Computed values

Within r2SCAN+rVV10, Br2 Cl1 I1 Pb2 (Pmn2_1) is found to have a hole effective mass in the heaviest direction of 1.82 mₑ, a VB1–VB2 splitting at the VBM of 0.00 eV, a minimum energy separation to the next conduction band for states near the CBM of 0.00 eV, a smallest energy separation to the next band among states near the valence band maximum of 0.00 eV, an averaged effective mass of the heavier carrier type (electron or hole) of 1.28 mₑ and a ⟨m*⟩(heavier carrier)/⟨m*⟩(lighter carrier) of 2.60. Br2 Rb1 (C2/m) was studied in r2SCAN, of the electrons alone, at long wavelengths, where its optical anisotropy Δn equals 0.616 and its index of refraction equals 1.841. Within DFT-r2SCAN, B4 C1 O4 (I-4) is found to have a mean atomic volume of 6.7 Å³/atom. silicon pyrophosphate (I-4) was studied in DFT-PBE, where its mean atomic volume equals 23.3 Å³/atom. In experiments on SiP2O7 (P21/c), the volume is 11.01 Å³/atom (diffraction). Within DFT-PBEsol, C1 N2 Nb1 Ta2 (P-6m2) (remark: doubtful) is found to have an electron-phonon coupling constant λ of 0.291. Within DFT-PBEsol, cubic boron arsenide is found to have a directionally averaged lattice thermal conductivity κ_L at 300 K of 1182 W m-1 K-1 and a directionally averaged lattice thermal conductivity at 300 K without isotope scattering of 1355 W m-1 K-1. Experimentally, it has a thermal conductivity of 1000 W/(m K) (zincblende, single crystal, grown by chemical vapor transport). ZrGeSi (Cmcm) was studied in DFT-r2SCAN, where its formation energy per atom equals -0.64 eV/atom. Within DFT (LDA), TiMo2Ni9 (R3m) is found to have a density of states within about 0.4 eV of the Fermi energy of 0.880 states/eV per atom. C1 K1 N3 Si1 (Pca2_1) was studied in DFT-r2SCAN, where its mean atomic volume equals 14.5 Å³/atom. Within DFT-r2SCAN, Ca1 F5 Li3 (Cmcm) is found to have a ρ_calc of 2.97 g/cc, an energy above the lowest-energy combination of other phases of 62 meV/atom and a cohesive energy of the solid of 4.71 eV/atom. Au3 K3 P2 (R-3m) was studied in the Wannier-Mott model (on r2SCAN's masses and permittivity) (remark: by the Wannier-Mott model), where its calculated binding energy of the exciton associated with the optical gap equals 0.05 eV. K2 Pt1 (Fm-3m) was studied in HSE06@PBE, where its calculated smallest direct gap equals 2.614 eV. Within r2SCAN+rVV10, Li6 Pd1 Pt2 (P6/mmm) is found to have a mean atomic volume of 13.3 Å³/atom. Fe2WGe (Fm-3m) was studied in DFT-PBE, where its ρ_calc equals 12.00 g/cc, its energy above the lowest-energy combination of other phases equals 154 meV/atom, its cohesive energy of the solid equals 5.42 eV/atom and its DOS at the Fermi level equals 0.60 per eV per atom. Within r2SCAN+D4, Cl2 Te1 Zn2 (P2_12_12_1) is found to have a ρ_calc of 4.25 g/cc and an energy above the lowest-energy combination of other phases of 26 meV/atom. Within r2SCAN+rVV10, the (10-1) surface of Hg1 O7 U2 (C2/m) is found to have a surface energy per unit area of 0.94 J m-2. Within DFT (LDA), antifluorite lithium selenide ((001)-plane biaxial strain: +0.5%) (remark: doubtful) is found to have an average electron effective mass of 0.37 mₑ. Within r2SCAN, quasi-harmonic to first order, tetragonal LaC2 (I4/mmm) is found to have a r²SCAN orientation-averaged coefficient of linear thermal expansion at 300 K of 9.7 ppm/K, a mean α_L (r²SCAN, 300–1000 K) of 10.7 ppm/K and a r2SCAN Grüneisen parameter γ at 300 K of 1.39. Within DFT-r2SCAN, Be2 Ge1 Ni1 Ru2 (P-3m1) is found to have a r2SCAN electron-phonon resistivity at 300 K in the lowest-resistivity direction of 9.21 μΩ cm, a resistivity anisotropy ρ_max/ρ_min (r2SCAN) of 1.48, a ρ_ph(77 K) from Ziman's formula with r2SCAN of 1.39 μΩ cm, a phonon-limited temperature coefficient of resistivity α (300 K) of 0.39 % per K, an electron transport lifetime τ_tr at 300 K (Drude model, r2SCAN) of 13.0 fs and a plasma energy ħω_p (r2SCAN) of 6.03 eV. Within DFT-r2SCAN, Pd2PbSn3 (R3m) is found to have a ρ_calc of 9.15 g/cc, an energy above the lowest-energy combination of other phases of 40 meV/atom, a cohesive energy of the solid of 3.76 eV/atom and a DOS at the Fermi level of 0.38 per eV per atom. B4 Ir3 Na2 Pt3 (P6/mmm) was studied in DFT-r2SCAN, where its mean atomic volume equals 13.4 Å³/atom. Mg3 Ni1 Sc3 Si2 (P-62m) was studied in DFT-r2SCAN, where its ρ_calc equals 3.24 g/cc, its energy above the lowest-energy combination of other phases equals 41 meV/atom, its cohesive energy of the solid equals 3.98 eV/atom and its DOS at the Fermi level equals 0.26 per eV per atom. Within DFT-PBEsol, RuSiO4 (I41md) is found to have a mean atomic volume of 9.1 Å³/atom. La3SbO3F3 (R3m) was studied in DFT-HSE06, where its calculated E_g^dir equals 2.54 eV.